With HSE, we obtain for the Cl$_{Te}$–Ga$_{Cd}$ pair in zinc blende CdTe a (2+/0) level relative to the valence band maximum of 0.99 eV and a (2+/0) level's depth below the conduction band minimum of 0.53 eV.
Calculations on Cs2PdCl2F4 (I4/mmm) with r2SCAN shifted to the HSE06 gap yield an index of refraction at 589 nm for light polarized perpendicular to the c-axis of 1.73 and a refractive index along the c axis at 589 nm of 2.13.
Calculations on Bi$_{2}$Ca$_{2}$SSr$_{2}$ (I4/mmm) with r2SCAN shifted to the HSE06 gap + spin-orbit coupling yield a refractive index in the long-wavelength limit of 3.20, an ε$_{∞}$ of 10.3, a n(589 nm) of 3.59, a long-wavelength birefringence of 0.192, an optical anisotropy Δn (589 nm) of 0.164 and a direct optical absorption onset E$_{onset}$ at 1 μm⁻¹ of 0.90 eV.
With CHGNet 0.3.0 (machine-learned potential), we obtain for CoInMn$_{2}$ (F-43m) ((111) biaxial strain, ε = -0.5%) (remark: not the ground state) a lowest zone-center optical phonon frequency (negative if imaginary) of 123.7 1/cm.
With r2SCAN+rVV10, we obtain for Nb$_{3}$B$_{2}$(100) [P4/mbm] deposited on Ag(100) [Fm-3m], fit 2 a work of separation per unit area of 2.67 J/m2, a closest atomic contact across the interface of 2.38 angstrom and a work function of the film minus that of the substrate of -0.305 eV.
Calculations on Br$_{8}$Cs$_{3}$Hg$_{2}$Tl (P-3m1) with r2SCAN+rVV10 yield a Tl-site V$_{zz}$ of -6.33 ×10²¹ V/m² and a η$_{Q}$(Tl) of 0.00.
With HSE06 + spin-orbit coupling, we obtain for p-type transport in BiO$_{9}$Ta$_{3}$ (P2$_{1}$/m) a thermopower at 600 K for a doping level of 1e+18 cm⁻³ of 718 μV/K, a thermopower at 600 K for a doping level of 1e+19 cm⁻³ of 520 μV/K, a thermopower at 600 K for a doping level of 1e+20 cm⁻³ of 323 μV/K and a thermopower at 600 K for a doping level of 1e+21 cm⁻³ of 134 μV/K.
Calculations on AsFSrZn (P4/nmm) with r2SCAN+rVV10 yield a net magnetization of 0.00 μB per atom.
Calculations on EuBiV2O8 (I-4m2) with HSE yield a calculated E$_{g}$ of 2.84 eV. In experiments on EuBiV2O8 (alloy, I41/amd), the band gap is 2.64 eV (diffuse reflectance).
Calculations on CaScAl6 (P4/mmm) with OFR2 yield a near-Fermi-level density of states (DOS, window half-width ≈ 0.2 eV) of 0.344 states/eV per atom.
Calculations on the point defect V$_{Se}$ in wurtzite-stannite CdCu$_{2}$Se$_{4}$Si (Wyckoff site 4b, x = 0.23, y = 0.16, z = 0.64) with r2SCAN with HSE06 band edges yield a zero-phonon line energy E$_{ZPL}$ for capture of an electron by the defect with charge +2 of 0.97 eV, a lattice relaxation energy for electron capture by the +2 charge state of 0.30 eV, an average phonon energy for electron capture in charge state +2 of 27 meV, a lower-bound estimate of the Huang–Rhys parameter S for electron trapping in charge state +2 of 11.3, a classical barrier for nonradiative electron capture in the +2 charge state of 0.37 eV and a PL peak position for radiative electron capture by the +2 charge state of 0.67 eV.
Calculations on the point defect As$_{Ge}$ (site 1 of 6) in Ge$_{11}$Si (C2) (1 in every 44 substituted) with vdW-DF3-opt1 (remark: doubtful: it includes the strain energy of another functional's geometry) yield a substitution energy E$_{sub}$ of 0.22 eV.